First-principles data

At the a learned potential, harmonic, on a structure that the potential relaxed and DFT didn't level, ordered KTe0.5S1.5 (space group No. 14) shows an upper-to-lower edge frequency ratio of the lowest phonon band gap (machine-learning potential, 1 if no gap) of 1.06, a vibrational zero-point energy calculated with a machine learning force field of 30.3 meV/atom and a MLIP vibrational entropy S_vib at 298 K of 111.9 J/(mol K).
According to r²SCAN, AgPd3Sr6 (space group No. 11) has a convex hull distance ΔE_hull of 56 meV/atom, a cohesive energy Ec of 3.00 eV/atom, an electronic density of states at the Fermi level N(EF) of 0.47 per eV per atom, an unrenormalized Sommerfeld coefficient γ0 of 11.0 mJ/(mol K²) and a calculated density of 4.57 g/cc.
At the r2SCAN+rVV10 level, a-(La2O3)0.276(HfO2)0.507(Al2O3)0.216 (remark: a learned potential made the glass) shows a vibrational entropy (300 K) of 2.51 k_B per atom and a zero-point vibrational energy (ZPVE) of 67.1 meV/atom.
At the PBEsol+DMFT level, MoP (space group Cmcm) shows a Sommerfeld coefficient γ of 3.116 mJ/(mol K²). As measured, MoP (P-6m2) has a Sommerfeld coefficient of 2.38 mJ/(mol K²) (from the heat capacity, on a single crystal).
At the PBEsol+DMFT level, MoVN (space group No. 129) (on the lattice of TaMoN) shows a Sommerfeld coefficient γ of 7.746 mJ/(mol K²).
According to r²SCAN, Cu2PtMg (space group No. 119) has a convex hull distance ΔE_hull of 89 meV/atom, a cohesive energy Ec of 4.16 eV/atom, an electronic density of states at the Fermi level N(EF) of 0.25 per eV per atom, an unrenormalized Sommerfeld coefficient γ0 of 2.32 mJ/(mol K²), a calculated density of 10.53 g/cc and a ΔHf (incl. SOC) of -0.350 eV/atom.
At the PBEsol+DMFT level, Pt6NbTa2Mg3 (space group No. 65) shows a Sommerfeld coefficient γ of 9.79 mJ/(mol K²).
According to PBEsol+DMFT, RuCoMo2W (space group No. 42) has a Sommerfeld coefficient γ of 15.565 mJ/(mol K²).
At the r²SCAN level, AlCs2P3O10 (space group No. 14) shows a vibrational entropy at 50 K of 48 J/(mol K), a vibrational entropy at 100 K of 112 J/(mol K), a vibrational entropy at 200 K of 224 J/(mol K), a vibrational entropy at 298 K of 318 J/(mol K), a vibrational entropy at 600 K of 531 J/(mol K) and a vibrational entropy at 1000 K of 717 J/(mol K).
According to r²SCAN, Rb3Nb(O2)4 (rubidium tetraperoxoniobate) (space group No. 121) has a constant-volume heat capacity at 50 K of 82 J/(mol K), a constant-volume heat capacity at 100 K of 140 J/(mol K), a constant-volume heat capacity at 200 K of 205 J/(mol K), a constant-volume heat capacity at 298 K of 239 J/(mol K), a constant-volume heat capacity at 600 K of 278 J/(mol K) and a constant-volume heat capacity at 1000 K of 292 J/(mol K).
According to r²SCAN, Y6Co2Pd (space group Immm) has a convex hull distance ΔE_hull of 44 meV/atom, a cohesive energy Ec of 4.47 eV/atom, an electronic density of states at the Fermi level N(EF) of 0.90 per eV per atom, an unrenormalized Sommerfeld coefficient γ0 of 19.08 mJ/(mol K²) and a calculated density of 5.74 g/cc.
At the r2SCAN, harmonic level, InNiY (space group No. 189) shows a harmonic vibrational entropy at 298 K from r2SCAN of 117.0 J/(mol K), a highest Γ-point phonon frequency without LO-TO splitting (r2SCAN) of 197 1/cm, a phonon ω_min (r2SCAN, negative if imaginary, else 0) of 0 1/cm, a min ω_opt(Γ) (r2SCAN, < 0 if imaginary) of 84 1/cm, a mean phonon wavenumber at the r²SCAN level of 127 1/cm and an E_ZPE (r2SCAN) of 23.6 meV/atom.
At the r²SCAN level, PtCaO3 (space group No. 62) shows a constant-volume heat capacity at 50 K of 13.5 J/(mol K), a constant-volume heat capacity at 100 K of 40.0 J/(mol K), a constant-volume heat capacity at 200 K of 77.0 J/(mol K), a constant-volume heat capacity at 298 K of 96.5 J/(mol K), a constant-volume heat capacity at 600 K of 116.0 J/(mol K) and a constant-volume heat capacity at 1000 K of 121.5 J/(mol K).
According to r²SCAN, fcc rhodium (Rh) has a Cp(300 K) of 24.9 J/(mol K), a specific heat c at room temperature of 0.242 J/(g K) and a Cel of 0.9 J/(mol K). Experimentally, Rh (Fm-3m) has a heat capacity of 25 J/(mol K) (at STP).
According to r2SCAN+rVV10, harmonic, AgScSe2 (space group R3m) (element: Ag) has an upper edge divided by lower edge of the lowest-frequency gap in the r2SCAN phonon spectrum (set to 1 without a gap) of 1, an E_ZPE (r2SCAN) of 25.8 meV/atom, a harmonic vibrational entropy at 298 K from r2SCAN of 161.2 J/(mol K), a silver phonon band centre ωav (r2SCAN) of 68 1/cm, a silver mean force constant ⟨F⟩ calculated with r2SCAN of 47 N/m and a single-axis r.m.s. atomic displacement √⟨u²⟩ of Ag at T = 0 K (r2SCAN meta-GGA) of 0.0587 Å.
At the r²SCAN level, K2LiN3H6 (space group No. 84) shows a constant-volume heat capacity at 50 K of 41 J/(mol K), a constant-volume heat capacity at 100 K of 95 J/(mol K), a constant-volume heat capacity at 200 K of 160 J/(mol K), a constant-volume heat capacity at 298 K of 190 J/(mol K), a constant-volume heat capacity at 600 K of 224 J/(mol K) and a constant-volume heat capacity at 1000 K of 246 J/(mol K).
At the r2SCAN+U level, V3Sr4O10 (space group No. 71) shows a convex hull distance ΔE_hull of 10 meV/atom, an electronic density of states at the Fermi level N(EF) of 0.13 per eV per atom, an unrenormalized Sommerfeld coefficient γ0 of 5.4 mJ/(mol K²) and a calculated density of 5.31 g/cc.
At the PET-OMat, anharmonic (SCPH), at 300 K, on a structure that the potential relaxed and DFT didn't level, Zn2LaPN4 (space group No. 121) (temperature: 300) shows a SCPH atomic volume at room temperature using a machine learning interatomic potential of 12.35 Å³/atom and a vibrational entropy at 300 K by SCPH in a learned potential of 157.6 J/(mol K).
According to r²SCAN, MgGe2O5 (space group No. 2) has a vibrational entropy at 50 K of 4.0 J/(mol K), a vibrational entropy at 100 K of 21.6 J/(mol K), a vibrational entropy at 200 K of 72.8 J/(mol K), a vibrational entropy at 298 K of 121.6 J/(mol K), a vibrational entropy at 600 K of 235.2 J/(mol K) and a vibrational entropy at 1000 K of 330.4 J/(mol K).
According to r²SCAN, AlPt4La2Si3 (space group No. 115) has a convex hull distance ΔE_hull of 0.0 meV/atom, a cohesive energy Ec of 6.02 eV/atom, an electronic density of states at the Fermi level N(EF) of 0.49 per eV per atom, an unrenormalized Sommerfeld coefficient γ0 of 11.6 mJ/(mol K²), a calculated density of 10.47 g/cc and a ΔHf (incl. SOC) of -1.192 eV/atom.
At the r2SCAN, quasi-harmonic to first order, at constant pressure, with the electrons' part, if any level, Li4ZnGa2 (space group R3m) shows a heat capacity at constant pressure at room temperature (r2SCAN) of 161.7 J/(mol K).
According to r²SCAN, Cu2HgSnSeS3 (space group Cm) has a constant-volume heat capacity at 50 K of 72.8 J/(mol K), a constant-volume heat capacity at 100 K of 127.2 J/(mol K), a constant-volume heat capacity at 200 K of 172.8 J/(mol K), a constant-volume heat capacity at 298 K of 186.4 J/(mol K), a constant-volume heat capacity at 600 K of 196.0 J/(mol K) and a constant-volume heat capacity at 1000 K of 198.4 J/(mol K).
At the PBEsol+DMFT level, MgTaCo4Ga2 (space group P4/mmm) (+0.75% uniaxial strain along [110]) shows a Sommerfeld coefficient γ of 33.744 mJ/(mol K²).
At the r²SCAN level, GaInAg2Sr (space group No. 44) shows a convex hull distance ΔE_hull of 27 meV/atom, a cohesive energy Ec of 2.89 eV/atom, an electronic density of states at the Fermi level N(EF) of 0.40 per eV per atom, an unrenormalized Sommerfeld coefficient γ0 of 4.75 mJ/(mol K²) and a calculated density of 6.86 g/cc.
At the r²SCAN level, Pt3FeV (space group No. 15) shows a convex hull distance ΔE_hull of 38 meV/atom, a cohesive energy Ec of 5.75 eV/atom, an electronic density of states at the Fermi level N(EF) of 0.73 per eV per atom, an unrenormalized Sommerfeld coefficient γ0 of 8.65 mJ/(mol K²), a calculated density of 16 g/cc and a ΔHf (incl. SOC) of -0.456 eV/atom.
At the PBEsol+DMFT level, Co2MgP2 (space group No. 69) shows a Sommerfeld coefficient γ of 6.230 mJ/(mol K²).
At the r2SCAN+rVV10 level, CuLaBaTe2Se (space group No. 63) shows a vibrational entropy at 50 K of 48.6 J/(mol K), a vibrational entropy at 100 K of 120.6 J/(mol K), a vibrational entropy at 200 K of 214.2 J/(mol K), a vibrational entropy at 298 K of 271.8 J/(mol K), a vibrational entropy at 600 K of 375.0 J/(mol K) and a vibrational entropy at 1000 K of 451.2 J/(mol K).
At the r²SCAN level, PtNb2S5 (space group No. 12) shows a convex hull distance ΔE_hull of 35 meV/atom, a cohesive energy Ec of 5.19 eV/atom, an electronic density of states at the Fermi level N(EF) of 0.12 per eV per atom, an unrenormalized Sommerfeld coefficient γ0 of 2.32 mJ/(mol K²), a calculated density of 5.88 g/cc and a ΔHf (incl. SOC) of -1.021 eV/atom.
At the r2SCAN+U, quasi-harmonic to first order, at constant pressure, with the electrons' part, if any level, HfVO4 (space group P2/c) shows a heat capacity at constant pressure at room temperature (r2SCAN+U) of 111.0 J/(mol K).
According to r²SCAN, Al9Ni3Ca2 (space group No. 63) has a convex hull distance ΔE_hull of 2 meV/atom, a cohesive energy Ec of 4.10 eV/atom, an electronic density of states at the Fermi level N(EF) of 0.18 per eV per atom, an unrenormalized Sommerfeld coefficient γ0 of 6.0 mJ/(mol K²) and a calculated density of 3.75 g/cc.
According to r²SCAN, Ag4Y3Ca (space group No. 123) has a convex hull distance ΔE_hull of 11 meV/atom, a cohesive energy Ec of 3.55 eV/atom, an electronic density of states at the Fermi level N(EF) of 0.64 per eV per atom, an unrenormalized Sommerfeld coefficient γ0 of 12.00 mJ/(mol K²) and a calculated density of 6.38 g/cc.
According to r²SCAN, Ba2La(CO3)3F (space group P21/m) has a constant-volume heat capacity at 50 K of 67 J/(mol K), a constant-volume heat capacity at 100 K of 155 J/(mol K), a constant-volume heat capacity at 200 K of 229 J/(mol K), a constant-volume heat capacity at 298 K of 267 J/(mol K), a constant-volume heat capacity at 600 K of 338 J/(mol K) and a constant-volume heat capacity at 1000 K of 371 J/(mol K).